crystal & space group & case & expt. & method & result \\
\hline
SnHgCu2Se3Te & No. 8 & -0.5% equibiaxial strain in (010) & - & DFT-PBEsol & min. optical phonon freq. at Γ (imag. as negative) 34.29 cm^-1 \\
BiMgO3 & No. 148 & - & - & DFT-PBEsol & min. optical phonon freq. at Γ (imag. as negative) 97.20 cm^-1 \\
Ga3AlN2Sb2 & R3m & - & - & DFT-PBEsol & min. optical phonon freq. at Γ (imag. as negative) 26.60 cm^-1 \\
ZnPd6Y & No. 123 & - & - & DFT-PBEsol & min. optical phonon freq. at Γ (imag. as negative) 97.14 cm^-1; basal-plane resistivity due to electron-phonon scattering at 300 K 23.09 uOhm cm; c-axis electron-phonon resistivity at 300 K 24.05 uOhm cm; electron-phonon coupling constant λ 0.325; electron mean free path at 300 K 6.513 nm \\
H2HgNCl & No. 51 & under uniaxial strain of +1% in the [010] direction, other dimensions fixed & - & rVV10 & min. optical phonon freq. at Γ (imag. as negative) 41.63 cm^-1 \\
AuCsS3 & No. 15 & - & - & PET-OMat-S (machine-learned potential) & min. optical phonon freq. at Γ (imag. as negative) 15.84 cm^-1 \\
Zr4CN3 & Pmmm & - & - & DFT-HSE06 & min. optical phonon freq. at Γ (imag. as negative) 143.4 cm^-1 \\
AlAg3La & No. 8 & - & - & DFT-PBEsol & min. optical phonon freq. at Γ (imag. as negative) 45.34 cm^-1 \\
NiSr2Si3 & No. 25 & - & - & DFT-HSE06 & min. optical phonon freq. at Γ (imag. as negative) 98.63 cm^-1 \\
Zn2BeSTe2 & No. 186 & -1.5% equibiaxial strain in (11-20) & - & DFT-r2SCAN & min. optical phonon freq. at Γ (imag. as negative) 29.48 cm^-1 \\
SnTi2O6 & No. 46 & - & - & DFT-r2SCAN & min. optical phonon freq. at Γ (imag. as negative) -39.49 cm^-1 \\
Co5Cr & No. 123 & - & - & DFT-r2SCAN & min. optical phonon freq. at Γ (imag. as negative) 117.1 cm^-1 \\
HgGe2SnSe4 & No. 65 & - & - & PET-OMat-S (machine-learned potential) & min. optical phonon freq. at Γ (imag. as negative) -118.3 cm^-1 \\
β-cristobalite SiO2 & No. 122 & +4.5% equibiaxial strain in (110) & - & DFT-HSE06 & min. optical phonon freq. at Γ (imag. as negative) 76.31 cm^-1 \\
wulfenite (MoPbO4) & - & pressurized to 6 GPa & MoPbO4 (I41/a) at ambient pressure: thermal conductivity = 1.5 W/(m K) (same along a and c), thermal conductivity = 1.5 W/(m K) (295 K, quoted from Pinnow et al.), thermal conductivity = 1.5 W/(m K) (along c) & DFT-r2SCAN & min. optical phonon freq. at Γ (imag. as negative) 71.81 cm^-1; isotropic average of the lattice thermal conductivity tensor at 300 K 2.773 W/(m K); basal-plane (⊥ c) lattice thermal conductivity at T = 300 K 2.928 W/(m K); c-axis component of the lattice thermal conductivity tensor at 300 K 2.463 W/(m K); average lattice thermal conductivity of the isotopically pure crystal at 300 K 2.780 W/(m K) \\
SnPbO3 & No. 12 & - & - & rVV10 & min. optical phonon freq. at Γ (imag. as negative) 53.91 cm^-1 \\